Values from experiment

TmCu2Ge2 (I4/mmm, 10 atoms per cell, polycrystal, 300 K, powder X-ray diffraction) | measured | cell volume 164.5 Å³
Eu2W3O12 (C2/c, Z = 4, diffraction) | measured | cell volume 944.5 Å³
CaMg(CO3)2 (dolomite, R-3, 30 atoms per cell, hexagonal axes) | measured | cell volume 320.5 Å³
PH8N4Cl (Pbcn, 56 atoms per cell, diffraction) | measured | cell volume 577.6 Å³
CdGeP2 (chalcopyrite, I-42d, 16 atoms per cell, single crystal, X-ray diffraction) | measured | cell volume 354.4 Å³
C8H12O2S (P21, 46 atoms per cell, 150 K, diffraction) | measured | cell volume 420.4 Å³
TiB2 (AlB2 type, P6/mmm, Z = 1) | measured | cell volume 25.66 Å³
GdAg2 (MoSi2 type, I4/mmm, 6 atoms per cell, X-ray diffraction) | measured | cell volume 129.2 Å³
Ce5Rh4 (Pnma, 36 atoms per cell, diffraction) | measured | cell volume 840 Å³
BaPt5 (P6/mmm, 6 atoms per cell, quoted from Pearson's handbooks) | measured | cell volume 114.1 Å³
SiO2 (α-quartz, P3121, 9 atoms per cell, single crystal) | measured | cell volume 112.2 Å³
CsNpAgS3 (Cmcm, 24 atoms per cell, 100 K, diffraction) | measured | cell volume 644.7 Å³
GeI4 (Pa-3, 40 atoms per cell, diffraction) | measured | cell volume 1681 Å³
KGaAs2O7 (P-1, 22 atoms per cell, 293 K, diffraction) | measured | cell volume 302.8 Å³
HoCr6Ge6 (P6/mmm, Z = 1, diffraction) | measured | cell volume 189.7 Å³
USnPt (F-43m, Z = 4) | measured | cell volume 288.9 Å³